Computed values

## SrLa2Te4 (Imma)
r2SCAN+rVV10 results
EFG tensor eigenvalue Vzz for Sr: -1.92 ×10²¹ V/m²
EFG asymmetry parameter η at the Sr site: 0.20
absolute value of the nuclear quadrupole coupling constant of strontium: 14.2 MHz
highest ν_NQR(Sr): 2.36 MHz

## CaNi3In2 (P6/mmm)
PBEsol results
ΔEf: -0.19 eV atom⁻¹

## TiNi2Al5 (I4/mmm)
r²SCAN results
shear modulus: 94.7 GPa
Young's modulus (Y): 231 GPa
lateral contraction ratio ν: 0.22
density: 4.56 g cm⁻³
hydrostatic bulk modulus: 136 GPa
universal anisotropy index (5G_V/GR + KV/KR − 6): 0.15

## MoV2 (I41/amd)
HISS results
mean density of states in a window of roughly ±0.4 eV centred on EF: 0.413 states/eV per atom
largest normal-mode wavenumber at the simulation cell's Brillouin-zone center: 464.4 cm⁻¹

## Bi2S6O21 (P-1), Mg on Bi's site, site 2i at 0.34 0.41 0.72, in the growth that favours it most
r2SCAN+rVV10 with HSE06 band edges results
remark: further charges may be stable
defect formation energy at the valence band maximum (q = +1): 2.28 eV
defect formation energy at the valence band maximum (q = 0): 1.37 eV
defect formation energy at the valence band maximum (q = -1): 3.35 eV

## Fe2Rh3Si (P-3m1)
r²SCAN results
K0: 232 GPa

## Sr3GeO (Pnma), n-type conduction
r2SCAN+SOC results
remark: The undoped crystal's own electrons and holes change the coefficient by 10 μV/K or more up to 10¹⁸ per cm³ at 600 K and up to 10¹⁹ at 900 K, and the second set's often at heavier doping and lower temperature too. Those values hang on the gap, and on giving electrons and holes the same relaxation time. r2SCAN usually makes a gap too narrow. HSE06 gives these bands a gap of 0.70 eV
absolute Seebeck coefficient S(T = 300 K) at doping level N = 1e+18 cm⁻³: -356 μV K⁻¹
absolute Seebeck coefficient S(T = 300 K) at doping level N = 1e+19 cm⁻³: -186 μV K⁻¹
absolute Seebeck coefficient S(T = 300 K) at doping level N = 1e+20 cm⁻³: -77 μV K⁻¹

## BiSbTe2S (R3m)
HSE06 results
calculated direct gap Eg^dir: 0.64 eV
calculated E_gap with SO coupling: 0.00 eV

## Hf(BH4)4 (P-43m)
r2SCAN+rVV10 results
E_above_hull: 0.0 meV per atom
atomization energy per atom: 3.50 eV atom⁻¹
density: 2.09 g cm⁻³
formation energy per atom including spin-orbit coupling: -0.197 eV atom⁻¹
experiment: density = 1.86 g/cm³ (cubic)

## LiSr4BiTe3 (P4/nmm)
r2SCAN+rVV10 results
atomic volume: 34.6 A^3/atom

## CoPS (cobalt phosphosulphide) (Pca21)
r²SCAN results
elastic modulus c11: 394 GPa
elastic modulus c12: 40.5 GPa
elastic modulus c13: 43.0 GPa
elastic modulus c22: 390 GPa
elastic modulus c23: 39.0 GPa
elastic modulus c33: 398 GPa

## alpha-PdSn2
AM05 results
atomic volume: 21.4 A^3/atom
experiment: volume = 21.37 Å³/atom (diffraction)

## Sr3GeO(010)/ZrGeO4(001)
r2SCAN+rVV10 results
work of separation: 1.36 J/m²
closest atomic contact across the interface: 2.04 Å
interface dipole potential step ΔV: -1.66 eV

## NpH3CPO5 (P-1)
HSE06 results
calculated band gap energy Eg of the free-standing monolayer: 3.66 eV

## Tl2MgMnF6 (Fm-3m)
r2SCAN+U results
E_above_hull: 0.0 meV per atom
density: 6.95 g cm⁻³
formation energy per atom including spin-orbit coupling: -2.795 eV atom⁻¹

## CoSF (P2/m)
r²SCAN results
critical temperature for antiferromagnetic order: 81 K
mean-field ordering temperature: 116 K
Weiss constant θ: -24 K
energy span of the magnon dispersion: 73 meV
maximum magnon velocity: 11 km s⁻¹
lowest magnon propagation speed: 3.1 km s⁻¹

## Sc2Ni3Ge5 (Cmc21)
r²SCAN results
ΔEf: -0.52 eV atom⁻¹

## BiSe2 (C2/m), I on Se's site, site 4i at 0.35 0 0.39
r2SCAN+rVV10 with HSE06 band edges results
(+/0) donor level above the valence band: 1.03 eV
(+/0) donor level below the conduction band: 0.00 eV

## Ra3GaN3 (P63/m)
r2SCAN+rVV10 results
volume-specific absorption cross-section σ_abs/V of a small sphere in H₂O (400–700 nm): 9.5 μm²/μm³
volume-specific absorption cross-section σ_abs/V of a small sphere in H₂O (700–1350 nm): 3.1 μm²/μm³

## ordered CdSe0.2S0.8 (R3m), Fe incorporated on the Cd sublattice, 3a site at x = 0, y = 0, z = 0, growth conditions giving the lowest defect formation energy
r2SCAN+rVV10 with HSE06 band edges results
defect formation energy at the valence band maximum (q = +1): -0.60 eV
defect formation energy at the valence band maximum (q = 0): 0.30 eV
defect formation energy at the valence band maximum (q = -1): 2.66 eV

## CuZnGaSe3 (Cm), Li incorporated on the Zn sublattice, growth conditions most conducive to defect formation
r2SCAN with HSE06 band edges results
formation energy for EF in the middle of the band gap: -0.03 eV

## CaMnCoC2 (I-4m2)
r²SCAN results
absolute value of the nuclear quadrupole coupling constant of manganese: 52.4 MHz
highest ν_NQR(Mn): 15.7 MHz
EFG tensor eigenvalue Vzz for Co: 1.54 ×10²¹ V/m²
EFG asymmetry parameter η at the Co site: 0.00
absolute value of the nuclear quadrupole coupling constant of cobalt: 15.7 MHz
highest ν_NQR(Co): 3.36 MHz

## La2CoScO6 (Fm-3m)
r2SCAN+U results
Pugh's ratio B/G: 1.82
compressional wave velocity: 7.14 km s⁻¹
sound velocity vT (shear mode): 4.02 km s⁻¹
mean acoustic wave velocity: 4.47 km s⁻¹
Debye temperature (ΘD): 584 K
κph,min: 1.6 W m-1 K-1

## Pt6In (R-3)
WC results
mean density of states in a window of roughly ±0.2 eV centred on EF: 0.852 states/eV per atom